DFT results

monoclinic Ca3Cu8O11 [P2/m] | HSE06 | bulk modulus K at the HSE06 level: 109 GPa | G_HSE06: 46 GPa | modulus of elasticity (HSE06): 121 GPa
monoclinic BiB3O6 [C2] | HSE06 (remark: relaxed again to a b axis 13% longer than its try's) | bulk modulus K at the HSE06 level: 53 GPa | G_HSE06: 29 GPa | modulus of elasticity (HSE06): 73 GPa; vs measured: bulk modulus 38 GPa (high-pressure powder XRD)